- C8H21NO3Se (space group P-1): r2SCAN+rVV10 theoretical least direct gap 5.03 eV
- Br4CuLi2 (space group C2/m): HSE theoretical least direct gap 2.36 eV
- Ag2CaS2 (space group P-3m1): HSE theoretical least direct gap 1.87 eV, theoretical band gap with spin-orbit coupling 1.83 eV
- Li3TeI (space group P21/m): HSE theoretical least direct gap 3.65 eV, theoretical band gap with spin-orbit coupling 3.38 eV, theoretical least direct gap with spin-orbit coupling 3.38 eV
- lithium magnesium germanate (space group Pmn21): HSE theoretical least direct gap 5.85 eV [experimental value: band gap = 5.47 eV (orthorhombic Pmn2_1, powder, 300 K, diffuse reflectance spectroscopy)]
- CsBiSnBr6 (space group P312): r2SCAN+rVV10 theoretical least direct gap 2.86 eV, theoretical band gap with spin-orbit coupling 1.90 eV
- Y4U2O11 (space group C2): HSE theoretical least direct gap 3.05 eV
- CsNa2PuI6 (space group R3): HSE theoretical least direct gap 2.89 eV
- LaN5Zr3 (space group P2/m): HSE theoretical least direct gap 0.37 eV, theoretical band gap with spin-orbit coupling 0.36 eV
- AlBLi2O4 (space group P21/c): HSE theoretical least direct gap 6.90 eV, theoretical band gap with spin-orbit coupling 6.85 eV
- ilmenite CoMnO3: GW (G0W0@r2SCAN) theoretical least direct gap 1.20 eV, theoretical band gap with spin-orbit coupling 1.18 eV, distance between the two spins' valence tops 1.12 eV, distance between the two spins' conduction bottoms 0.34 eV, quasiparticle weight at valence top 0.60, quasiparticle weight at conduction bottom 0.63
- Tl5AtF8 (space group I-4): HSE theoretical least direct gap 3.65 eV, theoretical band gap with spin-orbit coupling 3.18 eV, theoretical least direct gap with spin-orbit coupling 3.30 eV
- MgHg2CdTe4 (space group I-42m): r²SCAN theoretical least direct gap 0.70 eV